Simulation summary

Formula; Symmetry; Case; Theory; Remark; Result; measured
H; Pa-3; at 3 GPa; G0W0+BSE; -; "binding energy of the lowest direct exciton 2.377 eV; energy of the lowest bright exciton 12.43 eV; refractive index at 589 nm with excitons 1.419"; H2 (P63/mmc) at ambient pressure: refractive index 1.13 (at 514 nm, 4.4 K)
ZrTiTa4O8N4; P-1; gap: own, wavelength: 589, thickness: 500; DFT (r2SCAN); -; "calculated height of the onset of absorption above the band gap 0.25 eV; calculated Kane energy of the transition across the least direct gap 0.15 eV; refractive index at 589 nm 2.68; birefringence at 589 nm 0.140"; -
Sr2PtO4; Cmmm; -; DFT (r2SCAN); -; lowest optical phonon at the zone centre (negative if imaginary) 87.28 cm⁻¹; -
TaNiPt; C2/m; +2% isotropic strain within the (001) plane; DFT (PBEsol); -; "density of states within about 0.4 eV of the Fermi level 0.576 states/eV per atom; energy relative to the unstrained cell 15.41 meV/atom; mean in-plane stress, positive in tension 8.039 GPa"; -
Ta2W5; I4/mmm; -; DFT (r2SCAN); -; lowest optical phonon at the zone centre (negative if imaginary) 73.32 cm⁻¹; -
Sc6Au5Zn; Cmmm; -; DFT (r2SCAN); -; "reflectance (450 nm) 32 %; reflectance (550 nm) 35 %; reflectance (633 nm) 47 %; reflectance (650 nm) 49 %"; -
CsSi(P2O7)F; P21; holes; r2SCAN + spin-orbit coupling; The holes are so heavy that they may hop rather than move in bands, which the calculation assumes; "Seebeck coefficient at 600 K (doping 1e+18 per cm³) 793 μV/K; Seebeck coefficient at 600 K (doping 1e+19 per cm³) 594 μV/K; Seebeck coefficient at 600 K (doping 1e+20 per cm³) 395 μV/K; Seebeck coefficient at 600 K (doping 1e+21 per cm³) 193 μV/K"; -
YInS3; R-3; -; DFT (r2SCAN); -; "energy above hull 47 meV/atom; cohesive energy 4.62 eV/atom; density 4.18 g/cm³"; -
In2Ga11N8; R3m; no spin; DFT (r2SCAN); -; formation energy -0.45 eV/atom; -
ErAuAl; Pnma; (100) surface, top layer Er, then Al; DFT (r2SCAN); -; tensile surface stress averaged over directions 0.3 N/m; -
SrCuScS3; Cmcm; Sc vacancy (V_Sc), under the most favorable growth conditions for the defect; r2SCAN with HSE06 band edges; -; formation energy with Fermi level in mid gap 0.98 eV; -
YRhAgAu; Pmmm; -; DFT (r2SCAN); -; "unscreened plasma energy of free electrons 3.44 eV; least unscreened plasma energy over polarisations 3.30 eV; lowest plasmon 11.18 eV; sunlight absorbed by an opaque piece 42 %; daylight through a 10 nm film 17 %; width of hyperbolic range 0.00 eV"; -